First-principles data

compound, symmetry, system, theory, Pourbaix decomposition energy at pH 7 and 0 V [eV/atom], "dissolved plus gaseous atom fraction on an O- and H-free basis (pH = 7, E = 0 V) [%]"
hexagonal YMgAl, "P-62m, No. 189", pH: 7, "a Pourbaix diagram (r²SCAN, with tabulated energies of ions and oxides)", 4.64, 67
cubic NiCuAl2, "Fm-3m, No. 225", pH: 7, "a Pourbaix diagram (r²SCAN, with tabulated energies of ions and oxides)", 1.81, 0.0
orthorhombic MnAl6, -, pH: 7, "a Pourbaix diagram (r²SCAN, with tabulated energies of ions and oxides)", 4.06, 14